At the DFT-PBEsol level, rosiaite-type lead metaantimonate (at 3 GPa) (remark: without LO-TO splitting) shows a highest optical phonon frequency at Γ of 653 cm-1.
According to GFN1-xTB (tight binding), body-centered cubic tin has an energy relative to the β-Sn phase of -475.0 meV/atom.
At the DFT-HSE06 level, Ca5Sb2Te3Cl10 (P-3m1) shows a calculated lowest direct bandgap of 1.15 eV.
According to HSE06+D3, SrBrCl (P3m1) has a cell volume per atom of 33 Å³ per atom.
At the r²SCAN+rVV10 level, Ca4Pd3H9 (Immm) shows a calculated density of 4.40 g/cm³, an energy above the convex hull of competing phases of 14 meV/atom, an E_coh per atom of 3.32 eV per atom and an electronic DOS g(EF) of 0.17 per eV per atom.
At the DFT-PBEsol level, L10 PtCd shows a DOS near EF (about ±0.2 eV) of 0.272 states/eV per atom, a mean Fermi velocity ⟨vF⟩ of 10.55 10⁵ m/s, an isotropic shear modulus μ (Hill approximation) of 57.28 GPa, a Hill-averaged Young's modulus of 154.5 GPa, an elastic stiffness constant C11 of 252.6 GPa and an elastic stiffness constant C12 of 102.6 GPa.
At the DFT-r2SCAN level, Na2HgO2 (I4/mmm) (-4.5% biaxial strain in the (001) plane) shows a strain energy of 23.84 meV/atom and a half-trace of the in-plane stress tensor (compression negative) of -5.895 GPa.
According to DFT-PBEsol, LiAuGe (P63/mmc) has a bulk modulus B of 79 GPa.
At the DFT-r2SCAN level, Ti4CN3 (Pm-3m) (remark: doubtful: it includes the strain energy of another functional's geometry) shows an enthalpy of formation of -1.7 eV per atom.
At the DFT-r2SCAN level, Ta5Ge3 (I4/mcm) shows a transport spin polarization (negative if minority spins dominate) of 0.0 %, a minimum directional plasma frequency of 3.85 eV, an intraband plasma frequency maximised over crystal directions of 4.08 eV, a resistivity–mean free path product of 16.7 10⁻¹⁶ Ω m², a product of bulk resistivity and mean free path along the most favourable axis of 16.2 10⁻¹⁶ Ω m² and a ρλ along the worst axis of 17.8 10⁻¹⁶ Ω m².
At the DFT-HSE06 level, LuOCl (lutetium oxychloride) (P4/nmm) shows a calculated lowest direct bandgap of 6.52 eV.
At the RPBE+D3 level, In2GaAs3 (P-3m1) shows a cell volume per atom of 22 Å³ per atom.
According to r²SCAN+rVV10, ThSnSb3 (P4/nmm) has a calculated density of 8.12 g/cm³, an energy above the convex hull of competing phases of 43 meV/atom, an E_coh per atom of 4.16 eV per atom and an electronic DOS g(EF) of 0.63 per eV per atom.
According to DFT-r2SCAN, K2PtIrTe4 (P-3m1) has a calculated density of 7.05 g/cm³, an E_coh per atom of 3.58 eV per atom and an electronic DOS g(EF) of 0.40 per eV per atom.
At the HSE06@PBE level, cubic zinc indium sulfide (on the lattice of CdIn2S4) shows a calculated band gap of 1.9 eV. In experiments on unstrained ZnIn2S4 (Fd-3m), the band gap is 2.0 eV (powder, UV-vis absorption edge).
At the DFT-PBE level, Na2YAuCl6 (Fm-3m) shows a calculated Eg (direct) of 2.334 eV.
According to DFT-PBEsol, ceria (CeO2) (Fm-3m) (at 2 GPa) has a static relative permittivity of 27. When CeO2 (Fm-3m) at ambient pressure is measured, the static permittivity is 22 (ceramic).
At the DFT-r2SCAN level, LiGe (P2/m) shows a net magnetization of 0.0 μ_B/atom.
At the optB86b-vdW level, Ca4Bi2Te3I2 (P-3m1) shows a net magnetization of 0.0 μ_B/atom.
According to DFT-HSE06, TlThF5 (Amm2) has a cell volume per atom of 18 Å³ per atom.
At the r²SCAN+D4 level, Bi3SeS2I3 (P63cm) shows an enthalpy of formation of -0.5 eV per atom.
According to DFT-r2SCAN, Sr3OsO6 (P21/c) has a current spin polarization along the optimal direction of 0.0 %, a largest altermagnetic band splitting of 0.00 eV, an average AM spin splitting of 0.000 eV and an altermagnetic (AM) stabilisation energy ΔE = min(E_non-AM) − min(EAM) of -27.4 meV per magnetic atom.
According to PBEsol, with HSE06's band energies, NaTaSe2 (P63/mmc) (carriers: electrons) has an acoustic-mode share of the resistance to electron transport, to the nearest 5 percent of 15 % and a HSE06 electron DOS effective mass of 1.75 m_e.
According to r²SCAN+U, Sr4Fe3HfO12 (R-3) has a calculated density of 6.12 g/cm³ and an energy above the convex hull of competing phases of 27 meV/atom.